First-principles data

VNiSb in No. 194
functional: PBEsol+DMFT
coefficient of the T-linear term in the electronic heat capacity: 16.953 mJ/(mol K²)

Co3Rh5 in P4/mmm
functional: PBEsol+DMFT
coefficient of the T-linear term in the electronic heat capacity: 66.104 mJ/(mol K²)

PdSnSe₂ in No. 166
functional: PBEsol+DMFT
coefficient of the T-linear term in the electronic heat capacity: 6.512 mJ/(mol K²)

Mn3Fe9Co2Ni in Cm
functional: PBEsol+DMFT
coefficient of the T-linear term in the electronic heat capacity: 98.72 mJ/(mol K²)

ReB2-type ruthenium diboride (RuB2), under uniaxial strain of +1% in the [0001] direction
functional: PBEsol+DMFT
coefficient of the T-linear term in the electronic heat capacity: 2.745 mJ/(mol K²)
experiment: RuB2 (Pmmn): Sommerfeld coefficient 1.65 mJ/(mol K²) (from 0.085 to 3 K, from the heat capacity, on a polycrystal)

Heusler TiCo2Al in Fm-3m, (110) surface, 8.1 Å film
functional: PBEsol+DMFT
coefficient of the T-linear term in the electronic heat capacity: 9.544 mJ/(mol K²)

HoCoC in No. 131, at 5 GPa
functional: PBEsol+DMFT
coefficient of the T-linear term in the electronic heat capacity: 14.247 mJ/(mol K²)

PdNi₃ in No. 166, (101̄0) facet, 3.7 Å thick film
functional: PBEsol+DMFT
coefficient of the T-linear term in the electronic heat capacity: 184.76 mJ/(mol K²)

TiTaSe₄ in No. 2
functional: PBEsol+DMFT
coefficient of the T-linear term in the electronic heat capacity: 6.828 mJ/(mol K²)

VNi2 in Cmcm
functional: PBEsol+DMFT
coefficient of the T-linear term in the electronic heat capacity: 15.525 mJ/(mol K²)

1T-niobium disulphide (NbS2)
functional: PBEsol+DMFT
coefficient of the T-linear term in the electronic heat capacity: 5.229 mJ/(mol K²)
experiment: NbS2 (P63/mmc): Sommerfeld coefficient 18.39 mJ/(mol K²) (below 10 K, from the heat capacity, on a polycrystal)

Pt2Pd2Mg in Immm
functional: PBEsol+DMFT
coefficient of the T-linear term in the electronic heat capacity: 8.820 mJ/(mol K²)

Pt8NiPd in P4/m, +1.6% biaxial strain in the (001) plane
functional: PBEsol+DMFT
coefficient of the T-linear term in the electronic heat capacity: 45.24 mJ/(mol K²)

VNi₅ in No. 65
functional: PBEsol+DMFT
coefficient of the T-linear term in the electronic heat capacity: 19.182 mJ/(mol K²)

NiFe3 in Pmmm
functional: PBEsol+DMFT
coefficient of the T-linear term in the electronic heat capacity: 98.68 mJ/(mol K²)

CoZn₂ in No. 164
functional: PBEsol+DMFT
coefficient of the T-linear term in the electronic heat capacity: 23.094 mJ/(mol K²)